r²SCAN gives Ca2MgGa4Al3 (P-4m2) a volume of 20.6 Å³ per atom.
CHGNet 0.3.0 (machine-learned potential) predicts that Ti3Co2Ir3 (P-62m) has a volume of 14.0 Å³ per atom.
r²SCAN gives HfRuGe₂ (hafnium ruthenium germanide) (Pbam, No. 55) a volume of 16.1 Å³ per atom.
r²SCAN predicts that KTaF6 (Fm-3m) has a volume of 23.6 Å³ per atom.
r²SCAN gives Ti₅Ga₂Te₂ (titanium gallium telluride) (Cmce, No. 64) a volume of 18.3 Å³ per atom.
r²SCAN gives intermetallic ScAl (Pbam, No. 55) a volume of 19.4 Å³ per atom.
r2SCAN+rVV10 gives CuInTe2 (Pmn21) a volume of 29.9 Å³ per atom. Measurements on CuInTe2 (I-42d) find a volume of 29.33 Å³/atom (diffraction).
r²SCAN predicts that HfTa2Ge2Si4 (C222) has a volume of 15.4 Å³ per atom.
MS-B86bl predicts that intermetallic MoIrPt₈ (P4/m, No. 83) has a volume of 14.8 Å³ per atom.
PET-OMAD-S (machine-learned potential) gives intermetallic IrPb₂ (Fm3̄m, No. 225) a volume of 23.9 Å³ per atom.
optB88-vdW predicts that In3BN3P (P3m1) (+2% biaxial strain in the (11-20) plane) has a volume of 15.8 Å³ per atom.
AM05 predicts that CaCdAg₄S₄ (calcium cadmium silver sulfide) (C2/m, No. 12) has a volume of 19.7 Å³ per atom.
GGA-PBEsol gives AgZn₂GaS₄ (silver zinc gallium sulfide) (Aem2, No. 39) a volume of 20.1 Å³ per atom.
GGA-PBEsol predicts that CsCl-type cadmium monoxide has a volume of 12.1 Å³ per atom. As measured, CdO (Fm-3m) has a volume of 12.95 Å³/atom (diffraction).
r2SCAN+rVV10 gives Rb₃La₃USe₈ (rubidium lanthanum uranium selenide) (R3̄m, No. 166) a volume of 35.3 Å³ per atom.
r²SCAN gives Rb₄CuF₇ (rubidium copper fluoride) (C2/m, No. 12) a volume of 19.5 Å³ per atom.
r²SCAN gives Gd2MgTl (Fm-3m) a volume of 27.5 Å³ per atom.
SevenNet-l3i5 (machine-learned potential) gives GaAlN2 (Cm) (+1.5% uniaxial strain along [100]) a volume of 11.2 Å³ per atom.
r2SCAN+rVV10 gives Ba₂ErInS₅ (barium erbium indium sulfide) (Cmc2₁, No. 36) a volume of 26.3 Å³ per atom.
r²SCAN predicts that KSc(CO₃)₂ (R3̄, No. 148) has a volume of 12.8 Å³ per atom.
r2SCAN+rVV10 predicts that C₅H₈O₇P₂S₂ (C2/c, No. 15) has a volume of 10.4 Å³ per atom. When it is measured, the volume is 10.60 Å³/atom (100 K, diffraction).
HSE gives Lu₂Cr₆MoN₉ (lutetium chromium molybdenum nitride) (R3̄, No. 148) a volume of 9.9 Å³ per atom.
HSE gives YTi₂N₃ (yttrium titanium nitride) (P3̄m1, No. 164) a volume of 10.7 Å³ per atom.
HSE gives Fe₆SiGe (Pm3̄, No. 200) (1 + 1 superlattice) (remark: doubtful) a volume of 12.5 Å³ per atom.